Simulation summary

PBEsol+DMFT run on NbGe2 (No. 139) finished: Sommerfeld coefficient γ = 2.292 mJ/(mol K²) [observed: NbGe2 (P6222): Sommerfeld coefficient 7.35 mJ/(mol K²) (by heat capacity, on a single crystal)]
PBEsol+DMFT run on ZrGa2-type TiAl2, at a pressure of 4.5 GPa finished: Sommerfeld coefficient γ = 3.048 mJ/(mol K²)
r²SCAN run on Sc2Zr3Fe2 (No. 12) finished: C_V at 50 K = 49.0 J/(mol K), C_V at 100 K = 116.2 J/(mol K), C_V at 200 K = 156.1 J/(mol K), C_V at 298 K = 165.9 J/(mol K), C_V at 600 K = 172.2 J/(mol K), C_V at 1000 K = 173.6 J/(mol K)
r²SCAN run on Li2La3Pb4 (No. 12) finished: E_hull = 17 meV atom⁻¹, crystal binding energy relative to isolated atoms = 3.61 eV/atom, electronic DOS g(E_F) = 0.43 per eV per atom, unrenormalised electronic heat capacity coefficient = 9.18 mJ/(mol K²), mass density = 8.15 g cm⁻³, formation energy per atom including spin-orbit coupling = -0.730 eV/atom
r²SCAN run on RbIO4 (I41/a) finished: C_V at 50 K = 45.0 J/(mol K), C_V at 100 K = 75.0 J/(mol K), C_V at 200 K = 103.2 J/(mol K), C_V at 298 K = 118.2 J/(mol K), C_V at 600 K = 138.0 J/(mol K), C_V at 1000 K = 145.2 J/(mol K)
r²SCAN run on NaScAs2O7 (No. 5) finished: S_vib at 50 K = 21 J/(mol K), S_vib at 100 K = 63 J/(mol K), S_vib at 200 K = 150 J/(mol K), S_vib at 298 K = 222 J/(mol K), S_vib at 600 K = 381 J/(mol K), S_vib at 1000 K = 513 J/(mol K)
r²SCAN, quasi-harmonic to first order, at constant pressure, with the electrons' part, if any run on scheelite LiLuF4 finished: C_p(300 K) from r2SCAN = 127.2 J/(mol K)
r²SCAN+rVV10 run on SrSn3Se4 (Pm) finished: C_V at 50 K = 100.8 J/(mol K), C_V at 100 K = 160.8 J/(mol K), C_V at 200 K = 188.0 J/(mol K), C_V at 298 K = 194.4 J/(mol K), C_V at 600 K = 198.4 J/(mol K), C_V at 1000 K = 199.2 J/(mol K)
r²SCAN run on NbCuSi (P4/nmm) finished: E_hull = 0.0 meV atom⁻¹, crystal binding energy relative to isolated atoms = 5.52 eV/atom, electronic DOS g(E_F) = 0.15 per eV per atom, unrenormalised electronic heat capacity coefficient = 1.05 mJ/(mol K²), mass density = 7.33 g cm⁻³
r²SCAN run on Ca2Ag3Ge (No. 69) finished: E_hull = 73 meV atom⁻¹, crystal binding energy relative to isolated atoms = 3.11 eV/atom, electronic DOS g(E_F) = 0.36 per eV per atom, unrenormalised electronic heat capacity coefficient = 5.10 mJ/(mol K²), mass density = 5.76 g cm⁻³
r²SCAN+rVV10 run on Sc12Ir3Br16 (No. 2) finished: E_hull = 0.0 meV atom⁻¹, crystal binding energy relative to isolated atoms = 4.77 eV/atom, electronic DOS g(E_F) = 0.28 per eV per atom, unrenormalised electronic heat capacity coefficient = 20.5 mJ/(mol K²), mass density = 4.64 g cm⁻³, formation energy per atom including spin-orbit coupling = -1.636 eV/atom
r²SCAN+U run on FePO4 (No. 63) finished: C_V at 50 K = 9.0 J/(mol K), C_V at 100 K = 34.2 J/(mol K), C_V at 200 K = 73.2 J/(mol K), C_V at 298 K = 97.2 J/(mol K), C_V at 600 K = 129.6 J/(mol K), C_V at 1000 K = 141.6 J/(mol K)
PBEsol+DMFT run on FeNi3S4 (P-43m) finished: Sommerfeld coefficient γ = 33.040 mJ/(mol K²)
r²SCAN+U run on Ca2CoTiO6 (P21/c) finished: C_V at 50 K = 17 J/(mol K), C_V at 100 K = 69 J/(mol K), C_V at 200 K = 152 J/(mol K), C_V at 298 K = 193 J/(mol K), C_V at 600 K = 233 J/(mol K), C_V at 1000 K = 243 J/(mol K)
r²SCAN run on Li2CaSiO4 (No. 121) finished: C_V at 50 K = 10.4 J/(mol K), C_V at 100 K = 43.2 J/(mol K), C_V at 200 K = 101.6 J/(mol K), C_V at 298 K = 136.8 J/(mol K), C_V at 600 K = 178.4 J/(mol K), C_V at 1000 K = 191.2 J/(mol K)
r²SCAN run on ScZrAuZn (Pmm2) finished: E_hull = 69 meV atom⁻¹, crystal binding energy relative to isolated atoms = 4.18 eV/atom, electronic DOS g(E_F) = 0.54 per eV per atom, unrenormalised electronic heat capacity coefficient = 5.12 mJ/(mol K²), mass density = 8.71 g cm⁻³, formation energy per atom including spin-orbit coupling = -0.541 eV/atom